{"formula": "Mn₄InAlB₄", "sg": "Cmmm", "case": "ferromagnetic", "xc": "DFT (PBEsol)", "ΔE_f [eV atom⁻¹]": -0.4}
{"formula": "HfTiCN", "sg": "R3m", "xc": "DFT (r2SCAN)", "mean atomic volume [Å^3/atom]": 11}
{"formula": "Cd3HgCl5Br3", "sg": "Cm", "case": "sheet, 2 layers", "xc": "MACE-MPA-0+D3(BJ) (machine-learned potential)", "energy of cleavage [J/m2]": 0.2}
{"formula": "arsenic", "sg": "Cmce", "case": "freestanding sheet, 2 monolayers", "xc": "DFT (LDA)", "calculated E_g [eV]": 0.0, "experimental value": "bulk As (Cmce): band gap = 0.29 eV (quoted from a scanning tunnelling study)"}
{"formula": "ordered In₀.₅Ga₀.₅P", "sg": "R-3m", "case": "(11-20) face, 5.6 Å thick", "xc": "DFT (PBEsol)", "surface energy γ [J/m2]": 0.9}
{"formula": "molybdenum ditelluride", "case": "freestanding sheet", "xc": "DFT (LDA)", "electron affinity χ [eV]": 4.0}
{"formula": "ordered In₀.₅Ga₀.₅N", "sg": "P3m1", "case": "neutral V_Ga (site 3 of 3), simulation box of 36 atoms", "xc": "WC", "calculated HOMO-LUMO gap [eV]": 0.019}
{"formula": "NaIn", "sg": "Fd-3m", "xc": "DFT (PBEsol)", "density of states within about 0.2 eV of the Fermi energy [states/eV per atom]": 0.233, "mean Fermi velocity ⟨v_F⟩ [10⁵ m/s]": 7.455, "direction-averaged Drude plasma frequency [eV]": 3.698, "product of resistivity and electron mean free path, averaged over directions [10⁻¹⁶ Ω m²]": 29.02}
{"formula": "Hf₂W₂SiH₅", "sg": "P4/nmm", "xc": "DFT (r2SCAN)", "crystal density [g/cc]": 12.82, "energy above the convex hull of competing phases [meV per atom]": 48, "cohesive energy [eV atom⁻¹]": 4.82, "DOS at E_F [per eV per atom]": 0.15}
{"formula": "NbAs", "sg": "I41md", "xc": "DFT (PBEsol)", "remark": "without LO-TO splitting", "highest-frequency Γ mode without LO–TO splitting [cm^-1]": 273, "experimental value": "highest zone-centre phonon = 268 cm⁻¹ (at room temperature, by Raman spectroscopy, on a single crystal)"}
{"formula": "Na₂Ga₃", "sg": "I4/mmm", "xc": "r²SCAN+rVV10", "mean atomic volume [Å^3/atom]": 23}
{"formula": "ordered Mg₀.₂₅Zn₀.₇₅S", "sg": "P-43m", "xc": "hybrid DFT (HSE06)", "calculated E_g [eV]": 3.6, "experimental value": "Mg0.25Zn0.75S (alloy, P63mc): band gap = 3.95 eV (film, 300 K, optical transmission)"}
{"formula": "SrBrCl", "sg": "Pnma", "xc": "hybrid DFT (HSE06)", "calculated minimum direct band gap [eV]": 5.88}
{"formula": "TiMo2", "sg": "I4/mmm", "xc": "DFT (PBEsol)", "compression modulus [GPa]": 211}
{"formula": "FeSi2", "sg": "P4/mmm", "xc": "r²SCAN+rVV10", "total magnetic moment per atom [μ_B/atom]": 0.0}
{"formula": "lithium tetraselenophosphate", "sg": "I-42m", "xc": "HSEsol", "calculated E_g [eV]": 3.0}
{"formula": "barium sulfate", "sg": "Fm-3m", "xc": "hybrid DFT (HSE06)", "calculated minimum direct band gap [eV]": 5.09, "crystal density [g/cc]": 3.63, "energy above the convex hull of competing phases [meV per atom]": 295, "experimental value": "BaSO4 (barite, Pnma): density = 4490 kg/m³, or 4.49 g/cm³"}
{"formula": "α-cuprous aluminum tetrachloride", "xc": "hybrid DFT (HSE06)", "calculated E_g [eV]": 4.6, "experimental value": "optical gap = 4.39 eV (powder, diffuse reflectance)"}
{"formula": "BeHF", "sg": "P-1", "case": "orbitals: Be F H", "xc": "r²SCAN+rVV10", "exfoliation energy [meV/Å^2]": 11.3, "Be s-projected share of the highest occupied states of the isolated monolayer [%]": 0.0, "Be p-orbital character of the VBM in the freestanding monolayer [%]": 38, "F s-projected share of the highest occupied states of the isolated monolayer [%]": 0.0, "F p-orbital character of the VBM in the freestanding monolayer [%]": 1, "H s-projected share of the highest occupied states of the isolated monolayer [%]": 60}
{"formula": "MgNiTiO₄", "sg": "Imma", "xc": "r²SCAN+U", "largest altermagnetic splitting between spin-up and spin-down bands [eV]": 0.29, "average AM spin splitting [eV]": 0.041, "energy by which the lowest altermagnetic ordering is favored over its best non-AM competitor [meV per magnetic atom]": 25.8}
{"formula": "InGaTe2", "sg": "I4/mcm", "case": "+3.6% biaxial strain in the (001) plane, other dimensions held", "xc": "DFT (PBEsol)", "remark": "without LO-TO splitting", "highest-frequency Γ mode without LO–TO splitting [cm^-1]": 216}
{"formula": "half-Heusler ScNiBi", "sg": "F-43m", "xc": "PET-OMAD-S (machine-learned potential)", "Poisson's ratio (Voigt–Reuss–Hill average)": 0.243, "polycrystalline longitudinal sound velocity [km s⁻¹]": 4.377, "shear sound speed (polycrystalline) [km s⁻¹]": 2.550, "Debye temperature (elastic) [K]": 312.8}
{"formula": "LaRu₃Si₂", "sg": "P6/mmm", "case": "Zr_La, 1 of 9 replaced", "xc": "MACE-MPA-0 (machine-learned potential)", "remark": "doubtful", "substitution energy E_sub [eV]": 0.7}
{"formula": "SrSn₂N₂", "sg": "P-3m1", "xc": "DFT (r2SCAN)", "crystal density [g/cc]": 5.96, "energy above the convex hull of competing phases [meV per atom]": 121, "cohesive energy [eV atom⁻¹]": 3.85}
{"formula": "Fe₂NiPd", "sg": "P4/mmm", "xc": "DFT (PBE)", "largest atomic magnetic moment [μ_B]": 2.84, "J_s [T]": 1.52, "abs((N_↑ − N_↓)/(N_↑ + N_↓)) at E_F [%]": 53, "E(lowest non-FM order) − E(FM) [meV per magnetic atom]": 85}
{"formula": "MnFe2CoNi12", "sg": "R-3m", "xc": "DFT (PBEsol)", "total magnetic moment per atom [μ_B/atom]": 1.1}
{"formula": "NiTiO3", "sg": "R3c", "xc": "r²SCAN+rVV10", "largest atomic magnetic moment [μ_B]": 1.59, "J_s [T]": 0.00, "E(lowest non-FM order) − E(FM) [meV per magnetic atom]": -14.2, "experimental value": "NiTiO3 (trigonal, R-3): ordered moment = 2.2 μB (for Ni, 4.2 K); NiTiO3 (R-3): saturation moment per atom = 0.446 μB (in a saturating field, 1.5 K, pulsed-field magnetisation)"}
{"formula": "AcPd₅P₃", "sg": "Cmcm", "xc": "DFT (r2SCAN)", "ΔE_f [eV atom⁻¹]": -0.8}
{"formula": "BeAlBO₄", "sg": "R3", "xc": "PBE0", "calculated minimum direct band gap [eV]": 8.56, "crystal density [g/cc]": 3.08, "energy above the convex hull of competing phases [meV per atom]": 33}
{"formula": "alpha-lithium aluminate", "sg": "R-3m", "case": "strained +2.25% in shear between [0001] and [1-100]", "xc": "HSE06@PBE", "calculated E_g [eV]": 8.3}
{"formula": "RbLuO₂", "sg": "R-3m", "xc": "DFT (r2SCAN)", "effective mass of electrons [m0]": 0.56}
{"formula": "Zr₂Nb₃Se", "sg": "P4/nmm", "xc": "anisotropic Eliashberg theory in r²SCAN", "anisotropic Eliashberg T_c (r2SCAN) [K]": 12.5}